Task: estimate the r²SCAN result for Ge1 O4 W1 (Cc).
Answer: volume 13.1 Å³/atom

Q: What does r2SCANh give for GaAl3P3Sb (Cm)?
A: The volume is 22.4 Å³/atom.

Q: What does r²SCAN give for Au5 La2 Si3 (Ibam)?
A: The volume is 20.3 Å³/atom.

Q: What does r²SCAN give for Cu2 S2 Si1 Te2 Zn1 (C2)?
A: The volume is 21.9 Å³/atom.

Task: estimate the r2SCAN+rVV10 result for Bi1 Ga1 S3 (P2_1/m).
Answer: volume 25.7 Å³/atom

Task: estimate the r²SCAN result for Ag2 O3 Si1 (P2_12_12_1).
Answer: volume 13.4 Å³/atom
In experiments on it, the volume is 13.35 Å³/atom (diffraction).

Task: estimate the MS0 result for L12 CrPd3.
Answer: volume 14.4 Å³/atom

Task: estimate the r²SCAN result for Ag2HgIrF8 (P2/m).
Answer: volume 15.3 Å³/atom

Task: estimate the r²SCAN result for La3 Tc4 U2 (C2/m).
Answer: volume 24.3 Å³/atom

Q: What does r²SCAN give for Ba1 P2 Pd2 (P4/mmm)?
A: The volume is 20.9 Å³/atom.

Q: What does GGA-PBEsol give for MoSi2-type Ti2Pd (I4/mmm) (-1.5% uniaxial strain along [100])?
A: The volume is 15.4 Å³/atom.
Experiment gives unstrained Ti2Pd (I4/mmm) a volume of 16.00 Å³/atom (diffraction).

Q: What does GGA-PBEsol give for Cd1 Mg1 O4 Zn2 (I-4m2)?
A: The volume is 10.6 Å³/atom.

Task: estimate the HSE result for Bi1 Cu1 Ge1 Te1 (R3m).
Answer: volume 28.8 Å³/atom

Q: What does r²SCAN give for Ca4Cu3AuGa2 (Cm) (+2% biaxial strain in the (001) plane)?
A: The volume is 21.8 Å³/atom.

Q: What does r²SCAN give for MgGa5 (P-62m)?
A: The volume is 18.2 Å³/atom.

Q: What does r²SCAN give for Cd3 Hg1 P4 Sb4 (R3m)?
A: The volume is 23.7 Å³/atom.